First-principles data

VASP (PBE+U) predicts that Ca in a 10 nm thick Al3Ga25In8N36 layer has a trap level above the valence band edge of 0.5477 eV, a log10 of the SRH recombination lifetime of -3.81 s and a log10(IQE) at J = 10 A cm⁻² of 1.93 %.
an optimally tuned hybrid with spin-orbit coupling predicts that LiTlZn2Te4 (I-42m, no. 121) has a calculated E_gap of 1.40 eV.
the RPA on the volume (on PBEsol's orbitals) gives Cs2AgBi (Cmcm, no. 63) a V0 (RPA) of 42.80 Å³ per atom.
r²SCAN+rVV10 predicts that K2PdAs2 (Cmcm, no. 63) has an E_f of -0.61 eV/atom.
r2SCAN gives theta-tantalum nitride a volume per atom of 10.8 Å³ per atom. As measured, it has a volume of 10.78 Å³/atom (diffraction).
r2SCAN gives BaPbSiO3(SeO3) (P1) a volume per atom of 16.6 Å³ per atom.
PBE+D3(BJ) predicts that a sheet of CdSc2Se4 (two layers, parallel, Se over Sc) has a length of lattice vector a of 4.171 Å, a mean nearest-neighbour (NN) spacing of 2.555 Å, a thickness t measured between outermost atomic centres of 22.62 Å and a spacing d between monolayer centers in the bilayer of 12.78 Å.
r²SCAN+D3(BJ) predicts that Na2Te (Fm-3m) has a calculated E_gap of 2.77 eV.
a hybrid's calculation of manganese's light (HSE06 ΔSCF on r²SCAN+U's structure, scaled to measurement) gives rubidium magnesium chloride (P63/mmc, no. 194) a Mn²⁺ emission energy of 1.80 eV.
HSE06 gives NbS2ICl (P-1, no. 2) a calculated E_gap of 2.20 eV.
PBEsol predicts that GaBAs2 (R3m) (+3% uniaxial strain along [0001]) has a calculated E_gap of 0.00 eV.
r2SCAN predicts that Y2ZrMoO8 (P4/nbm, no. 125) has an average electron effective mass of 3.56 mₑ.
HSE06 predicts that UO3 (Cmcm) has a calculated minimum vertical gap between the valence and conduction bands of 3.66 eV. Experiment gives UO3 (P21) a band gap of 2.17 eV (experimental value quoted from Idriss).
PBEsol gives RbYS2 (R-3m, no. 166) an E_f of -1.91 eV/atom.
r2SCAN gives NaSi2BO6 (P-1, no. 2) a density ρ of 3.56 g/cm3, an energy relative to competing phases of 152 meV per atom and a cohesive energy of 6.03 eV/atom.
revPBE predicts that α-magnesium antimonide (pressure: 2 GPa) (remark: doubtful: the gap is so narrow that the bands may be crossed or inverted) has a calculated min. direct gap of 1.099 eV.